Calculated properties

Crystal  Space group  System  experiment  Method  Remark  Result
CsPd2H  Fd-3m, no. 227  -  -  PBEsol, harmonic  -  upper bound over lower bound of the lowest phononic bandgap from DFT-PBEsol (taken as 1 without a gap) 4.72; PBEsol zero-point energy 61.8 meV per atom; vibrational entropy at 298 K (PBEsol) 151.6 J/(mol K)
LaNiBe12  Fm-3c, no. 226  -  -  PBEsol, harmonic  -  upper bound over lower bound of the lowest phononic bandgap from DFT-PBEsol (taken as 1 without a gap) 1.4; PBEsol zero-point energy 77.8 meV per atom; vibrational entropy at 298 K (PBEsol) 189 J/(mol K); PBEsol harmonic phonon heat capacity CV at 298 K 248 J/(mol K)
AgGe2SbTe4  R3m, no. 160  temperature: 300  -  self-consistent phonons (a learned potential corrected by PBEsol, on DFT's structure as the potential relaxed it when warm)  -  lattice vibrational contribution to the free energy at 300 K within SCPH on a PBEsol-corrected potential -69.1 meV per atom; lattice vibrational contribution to the entropy at 300 K within SCPH on a PBEsol-corrected potential 380.8 J/(mol K); dynamical stabilization temperature (SCPH, PBEsol-corrected potential) 0.0 K
Ga2PAs  P3m1, no. 156  -  GaP0.5As0.5 (alloy, F-43m): linear thermal expansion coefficient = 5.91 10⁻⁶/K (lattice constant measurements)  PBEsol  -  lowest optical-branch frequency at the BZ center (negative for an imaginary mode) 62.01 1/cm; directionally averaged linear coefficient of thermal expansion (CTE) at 300 K 5.320 10⁻⁶/K; α⊥c(300 K) 5.202 10⁻⁶/K; linear expansion coefficient α∥c at 300 K 5.556 10⁻⁶/K; thermodynamic Grüneisen parameter γth at 300 K 0.694; Cp at 300 K 90.64 J/(mol K)
RbCuTe  P63/mmc  -  -  PBEsol, quasi-harmonic to first order, at constant pressure  -  isobaric heat capacity Cp at 300 K (PBEsol) 75.0 J/(mol K)
greenockite (CdS)  -  -  linear thermal expansion coefficient = 4 10⁻⁶/K (wurtzite), Grüneisen parameter = 0.61 (298 K), heat capacity = 47.29 J/(mol K) (greenockite, 298 K), standard entropy = 71 J/(mol K) (wurtzite, 298 K)  PBEsol  -  lowest optical-branch frequency at the BZ center (negative for an imaginary mode) 44.11 1/cm; directionally averaged linear coefficient of thermal expansion (CTE) at 300 K 3.568 10⁻⁶/K; thermodynamic Grüneisen parameter γth at 300 K 0.424; Cp at 300 K 46.34 J/(mol K); standard entropy at 298.15 K 72.84 J/(mol K)
LaAlSi  I41md  -  -  PBEsol, quasi-harmonic to first order, at constant pressure  -  isobaric heat capacity Cp at 300 K (PBEsol) 69.0 J/(mol K)
B2AsN  P-4m2, no. 115  -  -  PET-OMAD-S (machine-learned potential)  -  directionally averaged linear coefficient of thermal expansion (CTE) at 300 K 5.845 10⁻⁶/K; thermodynamic Grüneisen parameter γth at 300 K 1.277; Cp at 300 K 61.80 J/(mol K); standard entropy at 298.15 K 47.64 J/(mol K)
ErAu  Pm-3m  -  -  PBEsol, harmonic, at constant volume  -  PBEsol harmonic phonon heat capacity CV at 298 K 49.2 J/(mol K)
UMoB4  P6/mmm  -  -  PBEsol, harmonic  -  upper bound over lower bound of the lowest phononic bandgap from DFT-PBEsol (taken as 1 without a gap) 1.72; PBEsol zero-point energy 86.2 meV per atom; vibrational entropy at 298 K (PBEsol) 93.6 J/(mol K)
V2CrBC2  Cmcm, no. 63  -  -  PBEsol, quasi-harmonic to first order, at constant pressure  -  isobaric heat capacity Cp at 300 K (PBEsol) 103.8 J/(mol K)
TaN  P-62m  -  heat capacity = 41 J/(mol K) (ε, hexagonal)  PBEsol, harmonic, at constant volume  -  PBEsol harmonic phonon heat capacity CV at 298 K 35.8 J/(mol K)
LiCaAu  P-62m, no. 189  -  -  PET-OMAD, quasi-harmonic to first order, at constant pressure, on a structure that the potential relaxed and DFT didn't  -  MLIP-predicted specific heat at constant pressure at 300 K 72.6 J/(mol K)
Sr6SnPbO2  Fm-3m, no. 225  -  -  PET-OMAD-S (machine-learned potential)  -  directionally averaged linear coefficient of thermal expansion (CTE) at 300 K 17.98 10⁻⁶/K; thermodynamic Grüneisen parameter γth at 300 K 1.645; Cp at 300 K 244.3 J/(mol K); standard entropy at 298.15 K 403.7 J/(mol K)
Sn7Si  P-43m, no. 215  -  -  PBEsol  -  Cp at 300 K 191.04 J/(mol K); standard entropy at 298.15 K 329.36 J/(mol K)
rock salt CsH  -  -  heat capacity = 40.6 J/(mol K) (298 K)  PBEsol  doubtful  directionally averaged linear coefficient of thermal expansion (CTE) at 300 K 35.08 10⁻⁶/K; thermodynamic Grüneisen parameter γth at 300 K 0.996; Cp at 300 K 41.30 J/(mol K); standard entropy at 298.15 K 72.12 J/(mol K)
chalcopyrite LiInTe2  I-42d, no. 122  -  -  PET-OMAD-S (machine-learned potential)  -  directionally averaged linear coefficient of thermal expansion (CTE) at 300 K 13.49 10⁻⁶/K; thermodynamic Grüneisen parameter γth at 300 K 0.890; Cp at 300 K 94.68 J/(mol K); standard entropy at 298.15 K 163.00 J/(mol K)
rock salt ScS  Fm-3m, no. 225  -  -  PBEsol  -  directionally averaged linear coefficient of thermal expansion (CTE) at 300 K 12.37 10⁻⁶/K; thermodynamic Grüneisen parameter γth at 300 K 1.870; Cp at 300 K 46.24 J/(mol K); standard entropy at 298.15 K 52.28 J/(mol K)
half-Heusler MgCuBi  F-43m  -  -  PBEsol  -  lowest optical-branch frequency at the BZ center (negative for an imaginary mode) 142.8 1/cm; directionally averaged linear coefficient of thermal expansion (CTE) at 300 K 16.96 10⁻⁶/K; thermodynamic Grüneisen parameter γth at 300 K 1.745; Cp at 300 K 74.16 J/(mol K); standard entropy at 298.15 K 116.40 J/(mol K)
Cs3AgO  P63/mmc, no. 194  element: Ag  -  r2SCAN, harmonic, at constant volume  -  CV(298 K) from r2SCAN harmonic phonons 122.0 J/(mol K)
BiInTe3  R3m, no. 160  -  -  a learned potential, harmonic, at constant volume, on a structure that the potential relaxed and DFT didn't  -  constant-volume heat capacity CV at 298 K (MLIP, harmonic approximation) 122.5 J/(mol K)
Cs2MnF5  P4/mmm, no. 123  -  -  PBEsol, harmonic  -  upper bound over lower bound of the lowest phononic bandgap from DFT-PBEsol (taken as 1 without a gap) 1.28; PBEsol zero-point energy 38.6 meV per atom; vibrational entropy at 298 K (PBEsol) 276.0 J/(mol K); PBEsol harmonic phonon heat capacity CV at 298 K 177.6 J/(mol K)
CaCuBr3  R-3c, no. 167  temperature: 300  -  PET-OMAD, anharmonic (SCPH), at 300 K (on a structure that the potential relaxed and DFT didn't)  -  equilibrium volume at 300 K (SCPH, MLIP) 28.77 Å³/atom; SCPH vibrational entropy S_vib at 300 K (MLIP) 233.5 J/(mol K)
AgAl  P63/mmc, no. 194  -  -  PET-OMAD-S (machine-learned potential)  -  lowest optical-branch frequency at the BZ center (negative for an imaginary mode) 48.37 1/cm; directionally averaged linear coefficient of thermal expansion (CTE) at 300 K 4.517 10⁻⁶/K; α⊥c(300 K) 4.315 10⁻⁶/K; linear expansion coefficient α∥c at 300 K 4.921 10⁻⁶/K; thermodynamic Grüneisen parameter γth at 300 K 0.627; Cp at 300 K 47.18 J/(mol K)
L12 LuAl3  -  element: Al  -  PBEsol, harmonic  -  upper bound over lower bound of the lowest phononic bandgap from DFT-PBEsol (taken as 1 without a gap) 1; PBEsol zero-point energy 39.3 meV per atom; vibrational entropy at 298 K (PBEsol) 110.4 J/(mol K); normalized first moment of the Al partial phonon DOS (PBEsol) 241 1/cm; mean force constant of Al (PBEsol) 96 N/m; PBEsol rms displacement of Al along one axis at 0 K 0.0531 angstrom
half-Heusler ZrRhSb  -  element: Sb  -  PBEsol, harmonic  -  upper bound over lower bound of the lowest phononic bandgap from DFT-PBEsol (taken as 1 without a gap) 1; PBEsol zero-point energy 31.1 meV per atom; vibrational entropy at 298 K (PBEsol) 96.9 J/(mol K); normalized first moment of the Sb partial phonon DOS (PBEsol) 151 1/cm; mean force constant of Sb (PBEsol) 179 N/m; PBEsol rms displacement of Sb along one axis at 0 K 0.0322 angstrom
MgGaSe2Br  P63mc, no. 186  -  -  a learned potential, harmonic, on a structure that the potential relaxed and DFT didn't  -  MLIP ratio of the top to the bottom of the first phonon gap (1 if gapless) 1.21; zero-point energy from a machine-learned potential 30.7 meV per atom; vibrational entropy at 298 K from a machine-learning potential 175.0 J/(mol K)
alpha-Ga2O3  -  at 3 gigapascals  Ga2O3 (C2/m) at ambient pressure: heat capacity = 91.8 J/(mol K) (298 K), standard entropy = 84.68 J/(mol K) (298 K); Ga2O3 (α (corundum), R-3c) at ambient pressure: linear thermal expansion coefficient = 11 10⁻⁶/K (powder, along c)  PBEsol  -  lowest optical-branch frequency at the BZ center (negative for an imaginary mode) 155.1 1/cm; directionally averaged linear coefficient of thermal expansion (CTE) at 300 K 6.395 10⁻⁶/K; thermodynamic Grüneisen parameter γth at 300 K 1.376; Cp at 300 K 93.85 J/(mol K); standard entropy at 298.15 K 82.45 J/(mol K)
Zn2GeSiN4  Pc, no. 7  element: Ge  -  a learned potential, harmonic, on a structure that the potential relaxed and DFT didn't  -  MLIP ratio of the top to the bottom of the first phonon gap (1 if gapless) 1.04; zero-point energy from a machine-learned potential 87.1 meV per atom; vibrational entropy at 298 K from a machine-learning potential 118.4 J/(mol K); Ge-projected average phonon frequency ⟨ω⟩ (ML potential) 293 1/cm; rms displacement of Ge along one axis at 298 K from a machine-learned potential 0.052 angstrom
AuCu3-type ThSn3  -  -  -  r2SCAN, quasi-harmonic to first order, at constant pressure, with the electrons' part, if any  -  heat capacity at constant pressure at 300 K (r2SCAN) 104.0 J/(mol K)
fcc Ir  Fm-3m  -  linear thermal expansion coefficient = 6.7 10⁻⁶/K (293 to 473 K), Grüneisen parameter = 2.4 (close-packed), heat capacity = 25 J/(mol K) (fcc, 298 K), standard entropy = 35.5 J/(mol K) (298.15 K, evaluated compilation)  PET-OMAD-S (machine-learned potential)  -  directionally averaged linear coefficient of thermal expansion (CTE) at 300 K 6.880 10⁻⁶/K; thermodynamic Grüneisen parameter γth at 300 K 2.817; Cp at 300 K 24.30 J/(mol K); standard entropy at 298.15 K 34.24 J/(mol K)
NaCl-type ScSb  -  at 3 gigapascals  -  PBEsol  -  directionally averaged linear coefficient of thermal expansion (CTE) at 300 K 9.256 10⁻⁶/K; thermodynamic Grüneisen parameter γth at 300 K 1.395; Cp at 300 K 47.90 J/(mol K); standard entropy at 298.15 K 68.64 J/(mol K)